Simulation summary

At the r2SCAN+U level, K5FeO4 (Pbca) shows an electron density of states mass of 0.53 m_e, an effective density of conduction states at 300 K of 9.8e+18 per cm³, a distance to the next conduction band of its spin of 0.15 eV, a hole mass of 41 m_e, a hole density of states mass of 20 m_e and an effective density of valence states at 300 K of 2.3e+21 per cm³.
According to r²SCAN, Ga2N (C222_1) has a volume of 14.1 Å³/atom.
At the r²SCAN level, H_i–F_O in wurtzite BeO shows a transition level above valence band (+2/0) of 3.50 eV and a transition level above valence band (0/-2) of 7.79 eV.
At the PBE0 level, K2SrP4O12 (I-4) shows a computed least direct gap of 8.39 eV, a computed band gap with spin-orbit coupling of 8.32 eV, a density of 2.76 g/cm³ and an energy above competing phases of -8 meV/atom. As measured, K2SrP4O12 (I-4) has a density of 2.838 g/cm³ (tetragonal, X-ray diffraction).
According to r2SCAN+rVV10, an Ir (111) [Fm-3m]/LaAlO3 (0001) [R-3c] junction, fit 3 (remark: this method failed a lab check: work of separation) has a work of separation of 0.997 J/m².
At the r²SCAN level, Ag5Te4 (I4/m) shows a wavelength (dip in reflectance) of 720 nm and a reflectance (dip in reflectance) of 28 %.
According to r2SCAN+rVV10, KSe2Br4 (P1) has a distance to the next valence band of 0.18 eV.
According to r²SCAN, LiAlSi2O6 (C2/c) has an isochoric specific heat at 298 K of 0.847 J/(g K).
At the r²SCAN level, Hf2NiPdCu2In2 (P-4m2) shows a mean Bader charge (Hf) of 1.55 e, a mean Bader charge (Ni) of -0.92 e, a mean Bader charge (Pd) of -1.19 e, a mean Bader charge (Cu) of -0.56 e and a mean Bader charge (In) of 0.06 e.
According to r²SCAN, Y2AgIn2 (C2/m) has an elastic constant (C11) of 116 GPa, an elastic constant (C12) of 43.9 GPa, an elastic constant (C13) of 42.5 GPa, an elastic constant (C22) of 113 GPa, an elastic constant (C23) of 55.0 GPa and an elastic constant (C33) of 104 GPa.
At the r2SCAN+SOC level, the neutral Al_i defect in Ni6AlTe2 (Cm) (36-atom cell) (remark: doubtful: a label or description may not fit the structure that was computed) shows a density of states within about 0.4 eV of the Fermi level of 0.654 states/eV per atom.
At the Boltzmann equation in PET-MAD, on a structure that the potential relaxed and DFT didn't level, Cu2HgSiTe4 (Pc) (temperature: 300) shows a mean lattice thermal conductivity at 300 K by the Boltzmann equation in a learned potential of 1.76 W/(m K), a lattice thermal conductivity in its best direction at 300 K by the Boltzmann equation in a learned potential of 1.92 W/(m K), a lattice thermal conductivity in its worst direction at 300 K by the Boltzmann equation in a learned potential of 1.59 W/(m K), a ratio of the best direction's lattice thermal conductivity to the worst's at 300 K by the Boltzmann equation in a learned potential of 1.21, a mean lattice thermal conductivity with one isotope of each element at 300 K by the Boltzmann equation in a learned potential of 1.78 W/(m K) and a mean width of the phonons, as a share of their frequency, at 300 K by the Boltzmann equation in a learned potential of 2.19 %.
According to GGA-PBEsol, In (R-3m) has a volume of 31.6 Å³/atom. Measurements on In (I4/mmm) find a volume of 26.14 Å³/atom (diffraction).
According to r2SCAN+rVV10, In4BiTe2 (C2/m) has a colour CIELAB (L*) of 74, a colour CIELAB (a*) of 3, a colour CIELAB (b*) of -4 and a colour CIELAB (C*) of 5.
According to r²SCAN, BaInGe (P3m1) has a plasma frequency of 3.38 eV, a rms Fermi velocity of 5.82 ×10⁵ m/s, a resistivity times mean free path of 25.5 ×10⁻¹⁶ Ω m², a lowest plasma frequency of 3.31 eV, a highest plasma frequency of 3.41 eV and a resistivity times mean free path along best axis of 25.3 ×10⁻¹⁶ Ω m².
At the r²SCAN level, Li5ReO6 (C2/m) (at 300 K) shows a cubic forces at classical thermal displacements percent of harmonic of 20, a four phonon percent of heat carrying phonons scattering of 12 and a tunnelling percent of conductivity of 16.
At the HSE level, Ba3Bi2 (R-3c) shows a computed smallest direct gap of 1.229 eV.
At the PET-OMAD-S (machine-learned potential) level, La3AuCu2 (P4/mmm) shows a lowest optical phonon at the zone centre (negative if imaginary) of 37.31 cm⁻¹.
At the r²SCAN level, Ca2CuSn3 (Pmm2) shows a computed band gap with spin-orbit coupling of 0.00 eV.
At the GGA-PBEsol level, Al5P4As (I-4m2) shows a computed band gap of 1.36 eV.
According to r²SCAN, the neutral V_Ni defect in NiRhCuZn (F-43m) (Ni-rich) has a unrelaxed formation energy of 1.04 eV and a change of net moment of -0.4 μB.
At the DD-RSH-CAM level, the V_S defect in CaY2S4 (Pnma) (site 4c at 0.03 0.25 0.88) (remark: further charges may be stable) shows a transition level above valence band (+2/+1) of 2.22 eV and a transition level below conduction band (+2/+1) of 0.76 eV.
At the SCAN level, CdAlAsSe (R3m) (-3% biaxial strain in the (0001) plane) shows an energy relative to the unstrained cell of 17.07 meV/atom and a mean in-plane stress, positive in tension of -3.717 GPa.
At the r2SCAN+rVV10 level, Ba2Cd2P3 (C2/m) shows an energy above hull of 0.0 meV/atom, a cohesive energy of 3.45 eV/atom and a density of 5.27 g/cm³.